Comparing methods with experiment: Young's modulus

### eta-MgZn2
| source | value | notes |
|---|---|---|
| r²SCAN+rVV10 | 112 GPa | calculated |
| PBEsol | 95 GPa | calculated |
| r²SCAN | 107 GPa | calculated |
| measured | 68.65 GPa | hexagonal Laves, polycrystal |

### GGG (Gd3Ga5O12)
| source | value | notes |
|---|---|---|
| PBEsol | 208 GPa | calculated |
| r²SCAN | 223 GPa | calculated |
| LDA | 222 GPa | calculated |
| BLYP | 191 GPa | calculated |
| r²SCANh | 231 GPa | calculated |
| PBE | 196 GPa | calculated |
| HSE06 | 225 GPa | calculated |
| PBE0 | 226 GPa | calculated |
| measured | 225 GPa | single crystal, undoped |

### ZrSi2 (Cmcm)
| source | value | notes |
|---|---|---|
| LAK | 238 GPa | calculated |
| HSE06 | 257.1 GPa | calculated |
| revPBE+D3 | 266 GPa | calculated |
| r²SCAN | 240 GPa | calculated |
| LDA | 255 GPa | calculated |
| PET-MAD-S 1.6 (machine-learned potential) | 220.7 GPa | calculated |
| PBEsol | 246.4 GPa | calculated |
| BEEF-vdW | 234 GPa | calculated |
| measured | 270 GPa | orthorhombic |
| measured | 262.82 GPa | 293 K |
| measured | 234.8 GPa | ceramic, 293 K, hot pressed, grain size 20-30 um |
| measured | 268 GPa | 293 K |

### α2-Ti3Al
| source | value | notes |
|---|---|---|
| PBEsol | 161 GPa | calculated |
| PBE | 155 GPa | calculated |
| r²SCAN+rVV10 | 167 GPa | calculated |
| r²SCAN | 166 GPa | calculated |
| measured | 144.7 GPa | - |
| measured | 145 GPa | polycrystal, 298 K, stoichiometric binary |
| measured | 144 GPa | close-packed hexagonal |
| measured | 140 GPa | DO_19, 298 K |

### EuPO4 (P21/c)
| source | value | notes |
|---|---|---|
| PBE0 | 156 GPa | calculated |
| LDA | 161 GPa | calculated |
| r²SCAN0 | 171 GPa | calculated |
| r²SCAN | 153 GPa | calculated |
| HSE06 | 154 GPa | calculated |
| PBE | 121 GPa | calculated |
| PBEsol | 142 GPa | calculated |
| revPBE | 102 GPa | calculated |
| measured | 162 GPa | polycrystal |

### zinc-blende CdTe (F-43m)
| source | value | notes |
|---|---|---|
| vdW-DF-cx | 33.21 GPa | calculated |
| r²SCAN | 38 GPa | calculated |
| HSE06 | 40 GPa | calculated |
| SevenNet-l3i5 (machine-learned potential) | 31.39 GPa | calculated |
| PBEsol | 37.9 GPa | calculated |
| TPSS | 35.18 GPa | calculated |
| SevenNet-0 (machine-learned potential) | 27.39 GPa | calculated |
| LDA | 40.96 GPa | calculated |
| measured | 37.3 GPa | - |
| measured | 36.52 GPa | cubic |
| measured | 37 GPa | zincblende |
| measured | 36.5 GPa | polycrystal, 298 K, hot-pressed |

### C-type Er2Si2O7
| source | value | notes |
|---|---|---|
| r²SCAN | 177 GPa | calculated |
| CHGNet 0.3.0 (machine-learned potential) | 139.5 GPa | calculated |
| rigid-ion Morse (force field) | 177.4 GPa | calculated |
| PBE | 166 GPa | calculated |
| measured | 182 GPa | beta (type C), ceramic, 300 K, nanoindentation |

### Pd (Fm-3m)
| source | value | notes |
|---|---|---|
| rev-vdW-DF2 | 131 GPa | calculated |
| PBE | 119.9 GPa | calculated |
| BLYP | 77.55 GPa | calculated |
| r²SCAN+D3 | 170 GPa | calculated |
| PBEsol | 146.8 GPa | calculated |
| PET-OMAD-S (machine-learned potential) | 92.18 GPa | calculated |
| LDA | 158.2 GPa | calculated |
| PW91 | 114.3 GPa | calculated |
| measured | 112 GPa | in tension |
| measured | 113 GPa | polycrystal, 291 K, cast, static or longitudinal vibrations |
| measured | 117 GPa | fcc |

### half-Heusler ZrNiSn (F-43m)
| source | value | notes |
|---|---|---|
| PBEsol | 199.4 GPa | calculated |
| OFR2 | 200 GPa | calculated |
| r²SCAN+D4 | 205 GPa | calculated |
| r²SCAN | 202 GPa | calculated |
| HSE06 | 206 GPa | calculated |
| LDA | 211 GPa | calculated |
| PBE0 | 209 GPa | calculated |
| PBE | 183 GPa | calculated |
| measured | 241.1 GPa | half-Heusler, polycrystal, nanoindentation |

### Au5Sn (R32)
| source | value | notes |
|---|---|---|
| r²SCAN+rVV10 | 58 GPa | calculated |
| PET-MAD-S 1.6 (machine-learned potential) | 49.26 GPa | calculated |
| PBEsol | 66 GPa | calculated |
| r²SCAN | 42 GPa | calculated |
| measured | 76 GPa | nanoindentation |
| measured | 62 GPa | resonance |

### Be (P63/mmc)
| source | value | notes |
|---|---|---|
| HSE06 | 348 GPa | calculated |
| r²SCAN | 348 GPa | calculated |
| MS2 | 350 GPa | calculated |
| r²SCAN+D3(BJ) | 361 GPa | calculated |
| revPBE+D3 | 393 GPa | calculated |
| PBEsol | 333.6 GPa | calculated |
| LDA | 353 GPa | calculated |
| PBE0 | 345 GPa | calculated |
| measured | 310 GPa | fibre |
| measured | 287 GPa | 298 K, I-70 grade |
| measured | 303 GPa | fiber |